First-principles data

Rb3ThPu2S6 (space group C2/m) | r2SCAN+rVV10 | calculated band gap including spin-orbit coupling 0.00 eV
Y3Au4Ga2 (space group C2/m) | DFT-r2SCAN | calculated band gap including spin-orbit coupling 0.00 eV
iridium (space group R-3m) | DFT-r2SCAN | calculated band gap including spin-orbit coupling 0.00 eV; vs observed: Ir (Fm-3m): band gap 0 eV (a metal, no gap)
NiPd2Sb4 (space group C2/m) | DFT-r2SCAN | calculated band gap including spin-orbit coupling 0.00 eV
Hf3Rh2Ir (space group P-3m1) | DFT-r2SCAN | calculated band gap including spin-orbit coupling 0.00 eV
Sc2TeSe (space group R3m) | DFT-r2SCAN | calculated band gap including spin-orbit coupling 0.00 eV
Y4SiSbTe2 (space group P2/m) | r2SCAN+rVV10 | calculated band gap including spin-orbit coupling 0.00 eV
(Ga0.896Al0.104)2O3 (space group R-3c), random solid solution | DFT-HSE06 | calculated band gap including spin-orbit coupling 4.87 eV | calculated minimum vertical gap between the valence and conduction bands 5.13 eV | calculated bandgap bowing coefficient b 1.41 eV
CuHfSnS4 (space group Imma) | DFT-HSE06 | calculated band gap including spin-orbit coupling 0.00 eV
La3Rh3Sn (space group Cmcm) | DFT-r2SCAN | calculated band gap including spin-orbit coupling 0.00 eV
Ga9Al7O24 (space group Pm) | DFT-HSE06 | calculated band gap including spin-orbit coupling 5.00 eV
NiRh2PtAl4 (space group R-3m) | DFT-r2SCAN | calculated band gap including spin-orbit coupling 0.00 eV
MnPtCu2 (space group I4/mmm) | DFT-r2SCAN | calculated band gap including spin-orbit coupling 0.00 eV
ThCuSnH (space group P-3m1) | DFT-HSE06 | calculated band gap including spin-orbit coupling 0.00 eV
Hf3FeAl12 (space group P4/mmm) | DFT-r2SCAN | calculated band gap including spin-orbit coupling 0.00 eV
Ti4Au2CN (space group P-3m1) | DFT-r2SCAN | calculated band gap including spin-orbit coupling 0.00 eV
TiNi3-type ThPd3 (space group P6_3/mmc) | DFT-r2SCAN | calculated band gap including spin-orbit coupling 0.00 eV
BiSc8S4 (space group I4/m) | DFT-r2SCAN | calculated band gap including spin-orbit coupling 0.00 eV
Gd3PuB24 (space group P4/mmm) | DFT-r2SCAN | calculated band gap including spin-orbit coupling 0.00 eV
TlPbIrO4 (space group Imma) | DFT-HSE06 | calculated band gap including spin-orbit coupling 0.00 eV